Q: What does r2SCAN+rVV10 give for K2Sc2Sb2S [I4/mmm]?
A: The electrons per atom (filled shells, K 3p) is 6.0, the band centre from the Fermi level (filled shells, K 3p) is -14.78 eV, the electrons per atom (filled shells, Sc 3d) is 1.8, the band centre from the Fermi level (filled shells, Sc 3d) is -2.75 eV, the electrons per atom (filled shells, Sb 5s) is 1.7 and the band centre from the Fermi level (filled shells, Sb 5s) is -8.65 eV.

Q: What does r²SCAN give for NiPdZnAl [P4mm]?
A: The absorption of a small sphere in water (400 to 700 nm) is 28 μm²/μm³ and the absorption of a small sphere in water (700 to 1350 nm) is 5.6 μm²/μm³.

Q: What does r2SCAN with spin–orbit coupling give for rhombohedral ZnAlAsS [R3m, no. 160]?
A: The undoped conductivity over relaxation time (a, 900 K) is 9e-05 ×10¹⁸ per Ω m s and the undoped conductivity over relaxation time (c, 900 K) is 6.7e-05 ×10¹⁸ per Ω m s.

Q: What does LDA give for Ru3ZnSn2 [P4/mmm] (at 9 GPa)?
A: The density of states within about 0.2 eV of the Fermi level is 0.748 states/eV per atom.

Q: What does r²SCAN give for monoclinic Sr$_{3}$OS$_{2}$ [C2/c, no. 15]?
A: The bulk over shear modulus is 1.56, the longitudinal sound speed is 5.04 km/s, the transverse sound speed is 2.96 km/s, the mean sound speed is 3.28 km/s, the Debye temperature is 337 K and the minimum lattice thermal conductivity is 0.73 W/(m K).

Task: estimate the r²SCAN result for monoclinic K$_{3}$SrAc$_{2}$O$_{6}$ [C2/m, no. 12].
Answer: Curie temperature 44 K, mean field temperature 179 K, Curie Weiss temperature 179 K and magnon bandwidth 679 meV

Task: estimate the r²SCAN result for tin-119 Mössbauer spectra of orthorhombic LiLaSn$_{2}$ [Cmcm, no. 63].
Answer: mean isomer shift against CaSnO3 or SnO2 2.00 mm/s

Task: estimate the r²SCAN result for CaHfN2 [R-3m].
Answer: rms displacement along one axis at 0 K (Ca) 0.043 Å, rms displacement along one axis at 0 K (Hf) 0.028 Å and rms displacement along one axis at 0 K (N) 0.053 Å

Task: estimate the r²SCAN result for a PbFCl-type barium fluorochloride(100) slab (top layer a half-occupied layer of BaClF, then BaClF).
Answer: filled surface states above valence top 0.24 eV, empty surface states below conduction bottom 0.35 eV and tensile surface stress averaged over directions 0.2 N/m

Q: What does an estimate of Ce³⁺'s light (PBEsol ΔSCF and a learned potential's force constants) give for tetragonal Cs$_{2}$CaI$_{4}$ [I4/mmm, no. 139]?
A: The estimated width of each of Ce³⁺'s two emission bands at 300 K is 166 meV.

Q: What does r2SCAN with HSE06 band edges give for a Si monovacancy (VSi) in monoclinic CaAl$_{2}$SiO$_{6}$ [Cc, no. 9] (in the growth that favours it most) (remark: further charges may be stable)?
A: The formation energy with Fermi level at valence band top (charge +2) is 2.71 eV, the formation energy with Fermi level at valence band top (charge +1) is 3.30 eV, the formation energy with Fermi level at valence band top (charge 0) is 5.08 eV, the formation energy with Fermi level at valence band top (charge -1) is 7.32 eV, the formation energy with Fermi level at valence band top (charge -2) is 9.96 eV and the formation energy with Fermi level at valence band top (charge -3) is 12.97 eV.

Q: What does GGA-PBEsol give for MgCdSc8Zr2 [I4/mmm] (-0.8% biaxial strain in the (110) plane) (remark: without LO-TO splitting)?
A: The highest zone-center phonon frequency is 264 cm-1.

Task: estimate the r2SCAN+rVV10 with HSE06 band edges result for F on O's site in ilmenite-type TiSnO3 [R-3] (in the growth that favours it most) (remark: further charges may be stable).
Answer: formation energy with Fermi level at valence band top (charge +1) -0.48 eV and formation energy with Fermi level at valence band top (charge 0) 0.76 eV

Q: What does HSE give for Li2Ti2CoRhSi2 [P-4m2]?
A: The theoretical band gap is 1.6 eV.

Task: estimate the the study of adsorption in HSE06 (starting from r2SCAN+rVV10's structures) result for a rhombohedral ordered HgSe$_{0.8}$S$_{0.2}$(11-20) slab [R3m, no. 160] (remark: at this coverage).
Answer: adsorption energy of H by HSE06 0.43 eV

Task: estimate the r²SCAN result for tetragonal WPt$_{9}$Zn$_{2}$ [P4/mmm, no. 123].
Answer: mean Bader charge (W) 1.46 e, mean Bader charge (Pt) -0.33 e and mean Bader charge (Zn) 0.77 e

Task: estimate the HSE06 with spin–orbit coupling result for conduction-band electrons in rosiaite-type lead metaantimonate.
Answer: Seebeck coefficient at 300 K (doping 1e+18 per cm³) -378 μV/K, Seebeck coefficient at 300 K (doping 1e+19 per cm³) -190 μV/K and Seebeck coefficient at 300 K (doping 1e+20 per cm³) -58 μV/K

Measurements on Li3Sc(BO3)2 (P21/c) find a volume of 9.69 Å³/atom (293 K, diffraction).
Q: What does r²SCAN give for Li3Sc(BO3)2 [P21/c]?
A: The volume is 10 Å³/atom.

Q: What does r²SCAN give for triclinic Hf$_{2}$ON$_{2}$ [P1, no. 1]?
A: The mean electron effective mass is 0.69 m_e.

Task: estimate the r2SCAN+U result for monoclinic Ca$_{2}$ScMoO$_{6}$ [C2/m, no. 12].
Answer: electron density of states mass 2.3 m_e, effective density of conduction states at 300 K 8.9e+19 per cm³, distance to the next conduction band of its spin 0.12 eV, hole mass 7.0 m_e, hole density of states mass 15 m_e and effective density of valence states at 300 K 1.5e+21 per cm³

Task: estimate the r²SCAN result for trigonal Pt$_{4}$Cu$_{7}$Au [P-3m1, no. 164].
Answer: plasma frequency 6.76 eV, rms Fermi velocity 8.18 ×10⁵ m/s, resistivity times mean free path 9.00 ×10⁻¹⁶ Ω m², lowest plasma frequency 4.45 eV, highest plasma frequency 7.66 eV and resistivity times mean free path along best axis 7.03 ×10⁻¹⁶ Ω m²

Task: estimate the r²SCAN result for hexagonal LaZn$_{3}$P$_{3}$ [P6$_{3}$/mmc, no. 194].
Answer: energy above hull 7 meV/atom, cohesive energy 3.40 eV/atom and density 4.96 g/cm³

Task: estimate the r2SCAN+rVV10 result for P42/mnm SnO2(110) on F-43m SiC(110).
Answer: work of separation 1.81 J/m², shortest distance across 1.68 Å and interface dipole 0.89 eV

Task: estimate the r²SCAN result for a neutral S monovacancy (VS) in cubic zinc disulfide (ZnS$_{2}$) [Pa-3, no. 205] (S-rich).
Answer: unrelaxed formation energy 1.74 eV and change of net moment 0.0 μB